| formula | space group | system | measured | method | remark | result |
|---|---|---|---|---|---|---|
| Ga4AlP2As3 | R3m | +1.5% biaxial strain in the (0001) plane | - | SevenNet-l3i5 (machine-learned potential) | without LO-TO splitting | highest-frequency Γ mode without LO–TO splitting 366 cm-1 |
| RhZn3Ga | P213 | - | - | r2SCAN | - | mean Bader basin volume V_Bader of Rh 17.8 Å3; mean Bader basin volume V_Bader of Zn 13.5 Å3; mean Bader basin volume V_Bader of Ga 12.9 Å3 |
| LaCeH2I4 | No. 187 | - | - | r2SCAN+rVV10 | - | energy above hull (E_hull) 4 meV atom⁻¹; cohesive energy 3.85 eV/atom; mass per unit volume 5.55 g/cm3 |
| chromium antimonate | No. 119 | - | - | r2SCAN+U | - | V_zz(Cr) -0.049 ×10²¹ V/m²; Cr-site field-gradient asymmetry parameter 0.00; magnitude of the Cr quadrupole coupling constant 0.177 MHz; highest-frequency Cr NQR line 0.088 MHz; V_zz(Sb) -15.3 ×10²¹ V/m²; Sb-site field-gradient asymmetry parameter 0.00 |
| Sr3SbP(001) surface | No. 62 | top layer 2 Sr, then Sr | - | r2SCAN+rVV10 | - | calculated band gap energy at the crystal face 1.29 eV |
| Sc3InAlN5 | No. 160 | - | - | PET-OMAD-S (machine-learned potential) | - | wavenumber of the lowest-lying optical phonon at the Brillouin zone centre (negative if imaginary) 98.52 cm-1; κ_l,avg (300 K) 8.982 W m-1 K-1; lattice contribution to the thermal conductivity normal to the c axis at room temperature 10.19 W m-1 K-1; c-axis component of the lattice thermal conductivity tensor at room temperature 6.573 W m-1 K-1; average lattice thermal conductivity of the isotopically pure crystal at room temperature 8.987 W m-1 K-1 |
| Na2BeGeSe4 | No. 82 | - | - | HSE06 | - | calculated electronic band gap 3.06 eV |
| SrMg4 | No. 87 | - | SrMg4 (P63/mmc): volume = 30.15 Å³/atom (diffraction) | r2SCAN | - | volume per atom 28.1 Å3/atom |
| Sr2P7I | P213 | - | - | r2SCAN+rVV10 and r2SCAN | - | piezoelectric stress coefficient e_33 maximized over crystal orientation 0.29 C/m²; maximum longitudinal piezoelectric coefficient d_33* 6.9 pC/N; highest piezoelectric d constant for shear deformation 11.9 pC/N; magnitude of the hydrostatic piezoelectric coefficient d_h 0.0 pC/N; maximum g_33 over all directions 63.2 mV m/N; (k_t²)_max 1.3 % |
| CdSnS2 | No. 123 | neutral native cadmium interstitial, cell size N_atoms = 32 | - | BEEF-vdW | - | average DOS within approximately ±0.4 eV of the Fermi level 0.199 states/eV per atom |
| galena (lead monosulfide) | No. 225 | - | - | r2SCAN's bands fitted to HSE06's (with spin-orbit coupling) | - | HSE06+SOC band gap of the bands used 0.36 eV |
| PuFeAl2 | No. 63 | - | - | r2SCAN, Reuss's bound at 300 K | - | r2SCAN-calculated K_Reuss at room temperature 83.3 GPa |
| Hf5Pd25Te8 | No. 87 | - | - | r2SCAN | - | modulus of rigidity (G) 25 GPa; E-modulus 60 GPa |
| Ca2MnSe3 | No. 62 | - | - | r2SCAN | - | energy above hull (E_hull) 96 meV atom⁻¹; cohesive energy 4.26 eV/atom; mass per unit volume 4.16 g/cm3 |
| Ru3Sn7 | No. 229 | - | - | r2SCAN | - | vibrational free energy at 50 K 25 meV atom⁻¹; vibrational free energy at 100 K 20 meV atom⁻¹; vibrational free energy at 200 K -3 meV atom⁻¹; vibrational free energy at 298 K -37 meV atom⁻¹; vibrational free energy at 600 K -185 meV atom⁻¹; vibrational free energy at 1000 K -441 meV atom⁻¹ |
| Ru4NiAl5 | C2/m | - | - | LDA | doubtful: it includes the strain energy of another functional's geometry | formation energy -0.68 eV/atom |